First-principles data

At the r2SCAN+rVV10 level, Fd-3m SrPd2(110) on Fm-3m TaC(100) shows a separation work of 2.29 J/m2, a minimum interfacial distance of 2.07 Å and a CPD of 0.16 eV.
At the r2SCAN level, Cu₃PtSb₄Sr₂ (P-4m2, tetragonal) shows a mean atoms-in-molecules (AIM) basin volume for Sr of 19.4 Å^3, a mean atoms-in-molecules (AIM) basin volume for Pt of 25.4 Å^3, a mean atoms-in-molecules (AIM) basin volume for Cu of 16.6 Å^3 and a mean atoms-in-molecules (AIM) basin volume for Sb of 28.1 Å^3.
According to r2SCAN+rVV10, BrCl₂Y₂ (C2/m, monoclinic) has a modulus of rigidity of 22.0 GPa, a tensile modulus of 55.0 GPa, a Poisson ratio of 0.25, a density ρ of 4.11 g/cm3, a bulk modulus (K) of 35.6 GPa and a universal anisotropy index A^U of 0.47.
At the r2SCAN and r2SCAN+rVV10 level, AlGaSe₃ (Cc, monoclinic) (remark: signs depend on the cell's orientation) shows an electro-optic coefficient r13 of -1.58 pm/V, an electro-optic coefficient r51 of -1.47 pm/V, an electro-optic coefficient r31 of -0.48 pm/V and an electro-optic coefficient r53 of -0.19 pm/V.
At the DD-RSH-CAM level, fluorine incorporated on the sulfur sublattice (FS) in Cd₃SSe₂ (Cc, monoclinic) shows a (0/+1) CTL above the VBM of 2.17 eV and a (0/+1) CTL below the CBM of 0.02 eV.
According to SG4, Br₆CdSi (R-3, rhombohedral) has a C33 of 60.13 GPa, a C44 of 14.88 GPa, a ν_H of 0.267, a longitudinal wave velocity of the polycrystalline aggregate of 2.951 km/s, a v_t (polycrystal) of 1.664 km/s and an elastic-constant Debye temperature T_D of 184.7 K.
According to HSE06, C₃Ca₂N₆Zn (C2/m, monoclinic) (under 16 GPa) has a lowest zone-centre optic mode frequency (negative when imaginary) of 54.07 cm^-1.
At the LDA level, AlAs₂B (P-4m2, tetragonal) (uniaxial strain ∥ [001]: +0.8%) shows an average volume per atom of 17.6 Å^3/atom.
At the r2SCAN+U+rVV10 level, Cl₆CoCrCs (C2, monoclinic) shows a convex hull distance ΔE_hull of 45 meV per atom and a density ρ of 2.91 g/cm3.
According to PBEsol, CsInTe2 (Ama2) has an average volume per atom of 48.6 Å^3/atom. In the lab, CsInTe2 (C2/c) shows a volume of 42.56 Å³/atom (293 K, diffraction).
According to r2SCAN+U, Br₆NaNpRb (P-31c, trigonal) has an average volume per atom of 39.8 Å^3/atom.
According to r2SCAN, Ag₂Au₅InZn₂ (P4/mbm, tetragonal) has a partial DOS of Ag 4d states at E_F per eV and Ag atom of 0.036, a partial DOS of Au 5d states at E_F per eV and Au atom of 0.072, a partial DOS of Zn 3d states at E_F per eV and Zn atom of 0.006, a partial DOS of In 5s states at E_F per eV and In atom of 0.11 and a partial DOS of In 5p states at E_F per eV and In atom of 0.45.
At the HSE06 level, C₄H₄Br₂O₂ (Pbca, orthorhombic) shows a calculated E_g^dir of 3.27 eV and a calculated band gap with SOC of 3.27 eV.
According to PBEsol, CdCsKO₂ (C2/m, monoclinic) has a lowest zone-centre optic mode frequency (negative when imaginary) of 39.70 cm^-1, a mean electronic dielectric constant ε_∞ of 4.088 and a long-wavelength refractive index n_∞ averaged over polarisation directions of 2.022.
According to HSE06+D3(BJ), In4S2Se3Te (Pm) (at 3 GPa) has a calculated direct gap E_g,dir of 0.763 eV and a 50th-percentile optical transition energy of 4.815 eV.
At the r2SCAN level, CrPt₉Sn₂ (P4/mmm, tetragonal) shows a closest Cr–Pt contact distance of 2.76 Å, a nearest-neighbour Pt–Pt distance of 2.76 Å and a closest Pt–Sn contact distance of 2.81 Å.